DFT results

Crystal & Symmetry & System & Theory & Result & lab value \\
\hline
GaGeSe & R-3m & - & SCAN+rVV10 & CBM effective mass 0.09 m_e & - \\
SnVF4 & Cmmm & - & r2SCAN+U & average spin moment per V atom including induced moments 3 μ_B & - \\
InO$_5$PV & P-1 & 300 K & r2SCAN+U & phonon frequency below which 50% of the heat is carried 58 1/cm; phonon frequency below which 90% of the heat is carried 207 1/cm & - \\
I41/a SrZnF4(001) on I-42m Cu2WS4(001) & - & - & r2SCAN+rVV10 & work of separation W$_{sep}$ 0.411 J m⁻²; d$_{min}$ (film–substrate) 3.08 angstrom; interface dipole potential 0.459 eV & - \\
In2GaP2Bi & Cm & - & r2SCAN meta-GGA & formation energy from the elements -0.22 eV per atom & - \\
Ni$_3$Rh$_3$Ta$_2$ & Pmmm & - & r2SCAN meta-GGA & density of states at the Fermi energy including spin-orbit interaction 0.53 per eV per atom; atomisation energy per atom including spin-orbit effects 6.06 eV per atom & - \\
As$_2$S$_3$ & P2$_1$ & - & HSE06 hybrid DFT & calculated smallest direct gap 2.56 eV; calculated band-gap energy (incl. SOC) 2.55 eV & As2S3 (monoclinic alpha (orpiment), P21/c): band gap 2.7 eV (optical absorption); As2S3 (phase not stated): smallest direct gap 2.9 eV (single crystal, 10 K, strong direct-transition edge, optical absorption) \\
SrHF & Pnma & - & r2SCAN meta-GGA & atomic volume 16.4 Å^3/atom & - \\